{"compound": "Sr2Pt4InAs3", "space_group": "P-4m2", "method": "r2SCAN meta-GGA", "real part of the dielectric function at 633 nm": -2.7, "imaginary relative permittivity (2nk) at 633 nm": 13}
{"compound": "In6SnBi2", "space_group": "Amm2, No. 38", "method": "r²SCAN+rVV10", "Bader volume averaged over In sites [Å3]": 27.2, "Bader volume averaged over Sn sites [Å3]": 29.4, "Bader volume averaged over Bi sites [Å3]": 34.1}
{"compound": "Na3AgBr4", "space_group": "Pm-3m", "method": "r²SCAN+rVV10", "average volume per atom [Å^3/atom]": 25}
{"compound": "Y6PtSe2S3", "space_group": "C2/m", "method": "r2SCAN meta-GGA", "shear modulus [GPa]": 46.2, "modulus of elasticity in tension [GPa]": 117, "Poisson's ratio ν": 0.27, "mass density [g/cc]": 5.97, "modulus of hydrostatic compression [GPa]": 83.2, "universal anisotropy index (5G_V/GR + KV/KR − 6)": 1.0}
{"compound": "K2NaCu2Br6", "space_group": "C2/m, No. 12", "method": "r²SCAN+rVV10", "μ_Cu [μB]": 0.29}
{"compound": "Bi3InO7", "space_group": "C2221", "system": "electrons", "method": "HSE06 + SOC", "thermopower at 900 K for a doping level of 1e+18 cm⁻³ [uV/K]": -41, "thermopower at 900 K for a doping level of 1e+19 cm⁻³ [uV/K]": -54, "thermopower at 900 K for a doping level of 1e+20 cm⁻³ [uV/K]": -155, "thermopower at 900 K for a doping level of 1e+21 cm⁻³ [uV/K]": -162}
{"compound": "Ba4CoTaO8", "space_group": "Cmmm", "method": "r²SCAN+U", "formation enthalpy [eV/atom]": -2.9}
{"compound": "MnAu2Ga", "space_group": "Fm-3m, No. 225", "system": "uniaxial strain ∥ [110]: +2.4%, transverse dimensions constant", "method": "DFT (PBEsol)", "remark": "without LO-TO splitting", "maximum zone-center phonon frequency (no LO-TO splitting) [cm-1]": 168}
{"compound": "C18H10F2N2Te4", "space_group": "P-1, No. 2", "method": "SevenNet-l3i5 (machine-learned potential)", "remark": "doubtful: it includes the strain energy of another functional's geometry", "formation enthalpy [eV/atom]": -0.1}
{"compound": "ScAlTeO6", "space_group": "P312", "system": "temperature: 300", "method": "Boltzmann equation in PET-MAD, on a structure that the potential relaxed and DFT didn't", "isotropic average of the lattice thermal conductivity κl at room temperature from MLP-based BTE calculations [W m-1 K-1]": 13.82, "lattice thermal conductivity along the most conductive direction at room temperature from the Boltzmann transport equation with a machine-learned potential [W m-1 K-1]": 15.14, "phonon thermal conductivity κph in the direction where it is lowest, from the Boltzmann equation with an ML potential at room temperature [W m-1 K-1]": 11.18, "κL anisotropy (max/min) at room temperature from the phonon BTE with an ML potential": 1.35, "orientation-averaged phonon thermal conductivity at room temperature excluding phonon-isotope scattering (BTE with MLIP force constants) [W m-1 K-1]": 14.05, "MLIP-predicted mean relative line width of the phonon modes at room temperature from the Peierls-Boltzmann equation [%]": 0.90}
{"compound": "P4/nmm NdOCl(001) on I-42d CaGeN2(001)", "method": "r²SCAN+rVV10", "separation work [J/m²]": 0.52, "shortest interatomic distance across the interface [Å]": 2.75, "interfacial dipole [eV]": 0.75}
{"compound": "BaTe3O8", "space_group": "C2/c", "method": "r2SCAN meta-GGA", "slope of Eg versus pressure [meV/GPa]": -35.4, "calculated volume deformation potential of the band gap aV [eV]": 1.24, "calculated direct band gap deformation potential ∂Eg,dir/∂ln V [eV]": 1.33, "modulus of hydrostatic compression [GPa]": 35.0}
{"compound": "Hf2Rh3", "space_group": "C2/m", "method": "r2SCAN meta-GGA", "shortest Hf–Rh bond length [Å]": 2.65}
{"compound": "Ca2PaS4", "space_group": "Pbam", "method": "r2SCAN meta-GGA", "me*[001] [m₀]": 2.5, "electron m* (∥ a) [m₀]": 4.8}
{"compound": "SrCo2N2", "space_group": "I4/mcm", "method": "DFT (PBEsol)", "average volume per atom [Å^3/atom]": 15}
{"compound": "ordered AsGaS1.5Te1.5", "space_group": "R3m, No. 160", "system": "constrained to the Sb2Ga2S3Te3 lattice", "method": "mBEEF", "calculated direct band gap [eV]": 0.240}
{"compound": "ZrFe3Co2", "space_group": "Imm2, No. 44", "method": "DFT (PBEsol)", "formation enthalpy [eV/atom]": -0.2}
{"compound": "niobium(110) contact to single-layer hafnium diselenide", "method": "r²SCAN+rVV10", "unrelaxed interfacial cleavage energy [J/m²]": 1.758, "interface distance d [Å]": 2.22, "contact work function [eV]": 4.699, "vacuum-level shift ΔE_vac upon sheet adsorption [eV]": 0.068}
{"compound": "Rb3CaCe2S6", "space_group": "C2/m, No. 12", "method": "HSE06 hybrid DFT", "magnitude of the largest Ce magnetic moment within atomic spheres [μB]": 0.63}
{"compound": "Rh4Si3Sb", "space_group": "Pm, No. 6", "method": "r2SCAN meta-GGA", "reflectivity (450 nm) [%]": 50, "reflectivity (550 nm) [%]": 49, "reflectivity (633 nm) [%]": 48, "reflectivity (650 nm) [%]": 47}
{"compound": "SrLaCuTe3", "space_group": "P2_1/m, No. 11", "method": "r²SCAN+rVV10", "Bader volume averaged over Sr sites [Å3]": 20.6, "Bader volume averaged over La sites [Å3]": 23.1, "Bader volume averaged over Cu sites [Å3]": 16.1, "Bader volume averaged over Te sites [Å3]": 44.9}
{"compound": "La2Al4O9", "space_group": "Pbam, No. 55", "system": "positive charge carriers (holes)", "method": "HSE06 + SOC", "remark": "The holes are so heavy that they may hop rather than move in bands, which the calculation assumes", "thermopower at 900 K for a doping level of 1e+18 cm⁻³ [uV/K]": 848, "thermopower at 900 K for a doping level of 1e+19 cm⁻³ [uV/K]": 649, "thermopower at 900 K for a doping level of 1e+20 cm⁻³ [uV/K]": 451, "thermopower at 900 K for a doping level of 1e+21 cm⁻³ [uV/K]": 252}
{"compound": "Sr2TeH2", "space_group": "I4/mmm, No. 139", "method": "PET-MAD-S 1.6 (machine-learned potential)", "lowest ω_opt(Γ) (< 0 if imaginary) [cm-1]": 90.80}
{"compound": "Sr(ClO3)2", "space_group": "Fdd2", "system": "holes", "method": "r²SCAN + SOC", "remark": "The holes are so heavy that they may hop rather than move in bands, which the calculation assumes", "thermopower at 600 K for a doping level of 1e+18 cm⁻³ [uV/K]": 833, "thermopower at 600 K for a doping level of 1e+19 cm⁻³ [uV/K]": 635, "thermopower at 600 K for a doping level of 1e+20 cm⁻³ [uV/K]": 436, "thermopower at 600 K for a doping level of 1e+21 cm⁻³ [uV/K]": 237}
{"compound": "Sb2Se2Te", "space_group": "R3m, No. 160", "method": "r²SCAN+rVV10", "cell parameter a [Å]": 4.119, "lattice constant c [Å]": 29.71, "expt.": "a = 4.112, c = 29.495 Å (diffraction)"}
{"compound": "ordered Ir2PdIn0.5Ga2.5", "space_group": "I4/mmm, No. 139", "method": "r2SCAN meta-GGA", "calculated VBM–CBM gap [eV]": 0.0}
{"compound": "Bi3FeO6", "space_group": "Cmc2_1, No. 36", "method": "r²SCAN+U", "maximum local moment m_max [μB]": 3.71, "saturation magnetisation μ_0M_s [T]": 0.00, "magnetic energy difference ΔE = E_other − EFM (lowest-energy other order) [meV per magnetic atom]": -3}
{"compound": "Y3CuGeSe7", "space_group": "P6_3, No. 173", "method": "r2SCAN meta-GGA", "yttrium phonon band centre [cm-1]": 125, "copper phonon band centre [cm-1]": 137, "germanium phonon band centre [cm-1]": 207, "selenium phonon band centre [cm-1]": 146}
{"compound": "Pd6Sn2Ge", "space_group": "P-62m, No. 189", "method": "r2SCAN meta-GGA", "real part of the dielectric function at 633 nm": 3.0, "imaginary relative permittivity (2nk) at 633 nm": 27}
{"compound": "CaPd3O4", "space_group": "Pm-3n", "method": "r²SCAN (on a learned potential's structures, which DFT didn't relax again where its forces were small, with any size correction from that potential's own relaxations)", "remark": "here with no correction for the supercell's size", "lowest energy barrier for long-range migration of interstitial Cu [eV]": 1.00}
{"compound": "Ti2TaMoC3", "space_group": "P1, No. 1", "method": "PET-MAD-S 1.6 (machine-learned potential)", "energy measured from that of the P-1 ordering with an unlike-pair fraction of 80% [meV per atom]": -3.673}
{"compound": "SrV4O9", "space_group": "P4/n, No. 85", "method": "PBEsol+U", "total (electronic + ionic) dielectric constant": 8}